Calculated properties

With HSE06, we obtain for Cd18Se6Te11S in P31m, no. 157 a calculated largest Eg near the Fermi energy of 1.130 eV and a calculated highest occupied to lowest unoccupied eigenvalue gap of 1.130 eV.

With r2SCAN+rVV10, we obtain for the cubic Nb3Pt(111)/monoclinic aluminum niobate (001) interface (remark: this method failed a lab check: work of separation) a work of separation (WoS) of 1.46 J m⁻².

With r2SCAN, we obtain for Y3ZnIn3Ge2 in P-62m a color coordinate L* of 79, a CIELAB red-green coordinate a* of 1, a b* of -4 and a CIELAB chroma of 4.

With r2SCAN with HSE06 band edges, we obtain for the MoPt2Si3/diamond(111) interface (remark: this method failed its lab check) a φBn of 4.36 eV and a φBp of 0.93 eV.

With r2SCAN, we obtain for La3Mg3Pd2In in P-62m, no. 189 an absorptive part of the interband relative permittivity at 3 eV of 9.9 and an absorptive part of the interband relative permittivity at 5 eV of 6.5.

With r2SCAN+D3(BJ), we obtain for beta-molybdenum(IV) telluride a mean atomic volume of 25.7 Å³/atom. In experiments on MoTe2 (P63/mmc), the volume is 24.96 Å³/atom (diffraction).

Calculations on SbS2 in C2/m, no. 12 with HSE06+SOC yield a relaxation-time-normalized electrical conductivity of the undoped crystal along its most conductive axis at 900 K of 0.00062 ×10¹⁸ per Ω m s, a σ2/τ (undoped, 900 K) of 0.00039 ×10¹⁸ per Ω m s and a σ/τ (no doping, third principal direction, T = 900 K) of 5.6e-05 ×10¹⁸ per Ω m s.

With r2SCAN+rVV10 with HSE06 band edges, we obtain for tetragonal InGaSb2(100) [zincblende (110)]/rhombohedral CaPdF6(01-12) an Ev(InGaSb2) - Ev(CaPdF6) of 3.93 eV and an Ec(InGaSb2) - Ec(CaPdF6) of -0.39 eV.

With r2SCAN, we obtain for calciotantite (CaTa4O11) (T/K = 300) a 50% thermal conductivity accumulation frequency of 56 1/cm and a 90% thermal conductivity accumulation frequency of 261 1/cm.

With r2SCAN with HSE06 band edges, we obtain for a N atom occupying an O lattice site (N_O) in LaV2O6(IO3) in Pbcm, no. 57 (Wyckoff 4d, x = 0.46, y = 0.78, z = 0.25) (remark: further charges may be stable) a ZPL position for electron capture by a center of charge 0 of 2.30 eV, a structural relaxation energy after a defect of charge 0 captures an electron of 0.96 eV, an average vibrational quantum for electron capture by a centre of charge 0 of 66 meV, a Huang–Rhys factor (lower bound) for electron capture in the 0 charge state of 14.5, a classical electron capture barrier for charge state 0 of 0.47 eV and an emission maximum assuming radiative electron capture by a center of charge 0 of 1.35 eV.

With rVV10, we obtain for tin ditelluride in P-3m1, no. 164 a lowest ω_opt(Γ) (< 0 if imaginary) of 92.32 1/cm.

Calculations on the (10-10) surface of Y2MgZn3 in P-3m1 with r2SCAN yield a surface energy of 1.24 J m⁻².

Calculations on MgCd2Se3 in Cmc21, no. 36 ((001) biaxial strain, ε = -1%) with PET-OMAD-S (machine-learned potential) (remark: without LO-TO splitting) yield a maximum zone-center phonon frequency (no LO-TO splitting) of 279 1/cm.

Calculations on Bi2Sn2Te3 in R-3m, no. 166 with r2SCAN+rVV10 yield a magnetization M of 0.00 μB/atom.

Calculations on a Sr atom occupying a Rb lattice site (Sr_Rb) in RbCN5O2 in P1, no. 1 (1 of 4 replaced) with r2SCAN yield a lattice parameter along the a axis of 5.066 Å, a cell parameter along the b axis of 6.021 Å, a lattice constant c of 9.270 Å, a ⟨dNN⟩ (dopant site, 8-fold coordination) of 2.779 Å and a ΔV_atom/V_atom of -4.445 %.

With r2SCAN, we obtain for YCu8Zn3 in P3m1, no. 156 a density of states at the Fermi energy of 0.40 per eV per atom.